First-principles data

Within HSE, F on O's site next to Ti on Ga's site in β-Ga2O3 (space group C2/m) is found to have a binding energy for Fermi level at the host's own trapped hole's level (positive if bound) of -0.61 eV, a binding energy for EF = Ev + Eg/2 (positive if bound) of -0.61 eV, a binding energy for n-type limit, EF = Ec (positive if bound) of 0.05 eV and a binding energy for neutral pair from neutral constituents (positive if bound) of 0.05 eV. YNbN2 (space group P63/mmc) was studied in r2SCAN shifted to the HSE06 gap, where its refractive index perpendicular to the c axis at 589 nm equals 4.45 and its real part of the refractive index for E ∥ c at 589 nm equals 4.47. Within r²SCAN, LiCdF3 (space group P6322) is found to have an electric field gradient (EFG) Vzz at lithium nuclei of 0.035 ×10²¹ V/m², a lithium electric field gradient (EFG) asymmetry parameter of 0.00, an unsigned quadrupole coupling constant (QCC) of Li of 0.033 MHz, a highest nuclear quadrupole resonance frequency of lithium of 0.017 MHz, an electric field gradient (EFG) Vzz at cadmium nuclei of 1.60 ×10²¹ V/m² and a cadmium electric field gradient (EFG) asymmetry parameter of 0.00. Within r²SCAN, BaIn2Sr (space group Pmm2) is found to have a reflection dip wavelength λ_dip of 690 nm and a reflectance R(λ_dip) of 51 %. CuLi4Mn3O16P4 (space group Pm) was studied in r2SCAN+U, where its n(O 2p) per atom summed over filled states equals 5.1 and its centroid of the occupied O 2p PDOS (E_VBM = 0) equals -4.49 eV. Within r²SCAN, TaPd14Cu (space group P4/mmm) is found to have an average volume of tantalum atoms by Bader partitioning of 12.4 Å^3, an average volume of palladium atoms by Bader partitioning of 15.3 Å^3 and an average volume of copper atoms by Bader partitioning of 11.3 Å^3. AlGe4InNa2(100) surface (space group Cc) was studied in r2SCAN+rVV10 (remark: may be polar), where its surface energy per unit area equals 0.85 J/m^2. Experiment gives TmN (Fm-3m) a volume of 13.90 Å³/atom (diffraction). thulium nitride (TmN) (space group Fm-3m) was studied in r²SCAN, where its volume per atom equals 13.7 Å³ per atom. Within r²SCAN, Mg3MoN4 (space group P-1) is found to have a calculated Eg^dir of 1.87 eV. Within r2SCAN+U, CaNpO6Zr (space group P-31c) is found to have a mean atoms-in-molecules (AIM) charge on Ca of 1.68 e, a mean atoms-in-molecules (AIM) charge on Np of 2.81 e, a mean atoms-in-molecules (AIM) charge on Zr of 2.64 e and a mean atoms-in-molecules (AIM) charge on O of -1.19 e. La2Mg9Sr (space group R-3m) was studied in r²SCAN, where its single-crystal elastic constant C11 equals 54.8 GPa, its single-crystal elastic constant C12 equals 24.8 GPa, its single-crystal elastic constant C13 equals 19.7 GPa, its single-crystal elastic constant C33 equals 68.7 GPa, its single-crystal elastic constant C44 equals 20.8 GPa and its single-crystal elastic constant C14 equals 0.1 GPa. PdScY2 (space group P4/mmm) was studied in r²SCAN, where its slope of ln(magnetic moment) vs. ln(volume) equals 0.14 and its hydrostatic bulk modulus equals 60.6 GPa. ErK3Sm2Te6 (space group C2/m) was studied in r2SCAN+rVV10 (remark: 4f levels left out), where its calculated band gap equals 1.52 eV. FeO24P6Sb2Ti3 (space group R3) was studied in r2SCAN+U shifted to the HSE06 gap, where its calculated absorption onset energy minus bandgap equals 0.01 eV, its absorption threshold for vertical transitions at α = 10 μm⁻¹ equals 1.89 eV, its 589 nm absorption coefficient due to k-conserving transitions equals 0.00 per μm and its ideal solar cell efficiency for a 0.5 μm thick absorber with direct absorption only equals 9.2 %. Within r²SCAN, HfS5Sc2 (space group Cmcm) is found to have a specific heat cv at 298 K of 0.420 J/g·K. Chevrel-phase Mo3S4(10-11) surface (terminated by S over MoS) was studied in r²SCAN, where its surface energy per unit area equals 0.44 J/m^2.